Crystal  Symmetry  Case  experimental value  Functional  Remark  Result
CsLiPuCl₅  C2/c  -  -  r2SCAN+U  -  E_form -2.31 eV/atom
TaGeSi  Fdd2  -  -  r²SCAN  -  electronic DOS in a window of about ±0.2 eV centered on the Fermi energy 0.249 states/eV per atom; direction-averaged Drude plasma frequency 3.943 eV; mean ρ0 × λ over crystal directions 21.27 10⁻¹⁶ Ω m²
Na₄SiGeO₆  Cm  (2,2) superlattice  -  G0W0+BSE  -  binding energy of the lowest zero-momentum exciton 1.089 eV; BSE refractive index at 589 nm 1.583
Na₃In₃RuO₈  R3̄m  -  -  r2SCAN shifted to the HSE06 gap  -  calculated optical absorption onset relative to Eg 0.73 eV; photon energy at which the direct absorption coefficient reaches 10 μm⁻¹ 4.44 eV; direct absorption coefficient at 589 nm 0.00 per μm; ideal solar cell efficiency η (thickness L = 0.5 μm, direct absorption) 5.4 %
Na₄Pd₃PaO₈  C2/m  -  -  r²SCAN  -  E_form -1.73 eV/atom
Hf₂N₂Se  P6₃/mmc  Al substituting for Hf, under the most favorable growth conditions for the defect  -  r2SCAN with HSE06 band edges  -  E_form (EF at midgap) 1.99 eV
YbCN₃H₃  P6₃/m  -  -  r²SCAN  -  DOS(EF) 0.22 per eV per atom
CaLaPt₂Ga₂  P3̄m1  -  -  r²SCAN  -  mean Bader basin volume V_Bader of Ca 13.2 Å^3; mean Bader basin volume V_Bader of La 21.5 Å^3; mean Bader basin volume V_Bader of Pt 29.4 Å^3; mean Bader basin volume V_Bader of Ga 18.5 Å^3
Sr₃Ga₂HfO₈  P3̄m1  -  -  r²SCAN  -  mass per unit volume 5.87 g/cm³
Zr₄GaSi  I422  under 3 GPa  -  HSE12  -  volume per atom 19.4 Å³ per atom
La2MgRhO6  P21/c  -  -  r²SCAN  -  La 5d orbital occupancy per atom 1.2; occupied La 5d band center relative to the valence band maximum -3.56 eV; La 4f orbital occupancy per atom 0.2; occupied La 4f band center relative to the valence band maximum -2.60 eV; Rh 4d orbital occupancy per atom 6.9; occupied Rh 4d band center relative to the valence band maximum -3.38 eV
RbKCu4Cl4I2  Pm  +3% biaxial strain in the (100) plane  -  r²SCAN  doubtful  hole conductivity effective mass (directional harmonic mean) 5.385 m_e
BaIn2  Imma  +1.5% biaxial strain in the (001) plane  -  r²SCAN  -  lowest q = 0 optical phonon frequency ν_opt (minus sign if imaginary) 58.81 cm-1
beta-gallium(II) sulfide  P6₃/mmc  -  thermal conductivity = 10 W/(m K) (single crystal, in the basal plane, 295 K, steady-state heat flow)  Boltzmann equation in r2SCAN+rVV10  -  off-diagonal share of the lattice thermal conductivity at room temperature from r2SCAN Boltzmann transport 0.14 %; κ_lat anisotropy (most conductive over least conductive direction) at room temperature in r2SCAN with a dispersion correction 17.8; lowest directional κL at room temperature (r2SCAN, phonon BTE) 2.22 W/m·K; mean fractional phonon linewidth ⟨Γ/ω⟩ at room temperature from vdW-corrected r²SCAN 0.5 %; r2SCAN BTE lattice thermal conductivity at room temperature, averaged over x, y and z 27.10 W/m·K
RbCaBi  P4/nmm  -  -  r2SCAN+rVV10  -  hole effective mass mh* in the (001) plane 1.8 m_e; hole effective mass along [001] 22 m_e
ScSe₂  -  neutral Se vacancy (4-fold site) in a sheet, simulation box of 36 atoms  -  DFT-LDA  -  EA 4.58 eV
LuCuO2  R-3m  -1% biaxial strain in the (10-10) plane  -  r²SCAN  -  lowest q = 0 optical phonon frequency ν_opt (minus sign if imaginary) 111.9 cm-1
Ba2SrO3  C2/m  C2 order  -  AK13  doubtful  electron effective mass 0.64 m_e
Ta3NbCo2  Fmm2  -  -  r²SCAN  -  first-neighbor distance r(Co–Co) 2.49 Å; Ta–Co nearest-neighbor distance 2.59 Å; Nb–Co nearest-neighbor distance 2.61 Å
amorphous 65.8ZnO–22.8Ga₂O₃–11.4In₂O₃ (mol%)  -  -  -  r²SCAN  a learned potential made the glass  static dielectric constant 13.616
LaOs4Sb12  Im-3  -  -  r²SCAN  -  average Bader charge of La 1.60 e; average Bader charge of Os -0.71 e; average Bader charge of Sb 0.10 e
chalcopyrite zinc germanium arsenide(101) surface  -  outermost layer As, subsurface Zn, As and Ge and, on the other side, outermost layer Zn, subsurface As and Ge  -  r²SCAN  -  average surface energy 0.89 J/m2; mean tensile surface stress τ (in-plane average) 1.3 N/m
Ca2Ni7GaP3  I-4m2  -  -  r²SCAN  -  average Bader charge of Ca 1.38 e; average Bader charge of Ni -0.10 e; average Bader charge of Ga 0.37 e; average Bader charge of P -0.82 e
PrAgAs₂  Pnma  -  -  r²SCAN  -  arsenic 4p band centre (filled states only, Fermi level at zero) -2.72 eV